Task: estimate the r2SCAN+rVV10 result for C20H12FeN8Pt in P-1.
Answer: E_form 0.08 eV per atom

Task: estimate the r²SCAN result for Pu3PO3 in R-3, no. 148.
Answer: minimum Pu–O interatomic distance 2.32 Å and minimum Pu–P interatomic distance 2.91 Å

Q: What does r²SCAN give for Mg migration by the interstitial mechanism in Y2O3 in Ia-3 (bixbyite, charge +2)?
A: The Em (3D) is 1.05 eV.

Task: estimate the rev-vdW-DF2 result for NbZr3Se6Te2 in P3m1 (on the lattice of NbMo3Se6Te2).
Answer: near-Fermi-level density of states (DOS, window half-width ≈ 0.4 eV) 0.770 states/eV per atom

Task: estimate the r2SCAN+rVV10 result for K3Sn2Br7 (potassium tin bromide) in I4/mmm, no. 139.
Answer: E_hull 92 meV per atom, cohesion energy 3.00 eV per atom, ρ 3.31 g/cc and energy of formation including the spin-orbit interaction -1.324 eV per atom

Task: estimate the vdW-DF-cx result for CaF2-type CoSi2.
Answer: E_form -0.51 eV per atom
In experiments on CoSi2 (Fm-3m), the formation enthalpy is -0.356 eV/atom (298 K).

Q: What does r²SCAN give for amorphous Co74Fe11Y10B5 (remark: a learned potential made the glass)?
A: The mass density is 7.81 g/cc.

Q: What does r²SCAN give for La2ZnN2 (lanthanum zinc nitride) in I4/mmm, no. 139?
A: The plasma energy is 4.20 eV, the vF,rms is 5.92 ×10⁵ m/s, the λ × ρ0 is 17.7 ×10⁻¹⁶ Ω m², the ωp,min is 3.53 eV, the ωp,max is 5.29 eV and the product of resistivity and electron mean free path along the most favourable axis is 12.6 ×10⁻¹⁶ Ω m².

Q: What does r²SCAN give for Sr2AuZnSn2 intermetallic in P-6m2, no. 187?
A: The elastic modulus c11 is 103 GPa, the elastic modulus c12 is 45.0 GPa, the elastic modulus c13 is 27.6 GPa, the elastic modulus c33 is 46.4 GPa and the elastic modulus c44 is 24.6 GPa.

Task: estimate the r²SCAN result for Pb2Si3C3 in Pm, no. 6.
Answer: average first-shell bond length around the Pb site 2.543 Å

Q: What does HSE06 give for T-TaGdO4?
A: The net magnetization is 1.17 μ_B/atom.
In the lab, TaGdO4 (C2/c) shows a saturation moment per atom of 1.147 μB (powder, saturating magnetisation at 2 K and 9 T).

Q: What does r²SCAN give for BaSr4H10 in R-3m?
A: The hole eff. mass (ab plane) is 0.42 m₀ and the effective mass of holes in the c direction is 0.44 m₀.

Q: What does HSE06 give for a vacancy on the O sublattice (VO) in grossular garnet Al2Ca3Si3O12 (remark: further charges may be stable)?
A: The (+2/0) level relative to the valence band maximum is 3.52 eV, the (+2/0) level's depth below the conduction band minimum is 3.55 eV, the (0/−1) level relative to the valence band maximum is 6.87 eV and the (0/−1) level's depth below the conduction band minimum is 0.20 eV.

Q: What does r2SCAN+rVV10 give for MgGe2Bi2 in P3, no. 143?
A: The average volume per atom is 28.2 Å^3/atom.

Task: estimate the r²SCAN result for Ca4Y3S8 (calcium yttrium sulfide) in C2/m, no. 12.
Answer: elastic modulus c11 162 GPa, elastic modulus c12 24.0 GPa, elastic modulus c13 23.6 GPa, elastic modulus c22 156 GPa, elastic modulus c23 24.5 GPa and elastic modulus c33 148 GPa

Task: estimate the r²SCAN result for Y4NiPd intermetallic in C2/c, no. 15.
Answer: plasma energy 2.15 eV, vF,rms 2.08 ×10⁵ m/s, λ × ρ0 24.2 ×10⁻¹⁶ Ω m², ωp,min 1.87 eV, ωp,max 2.45 eV and product of resistivity and electron mean free path along the most favourable axis 18.6 ×10⁻¹⁶ Ω m²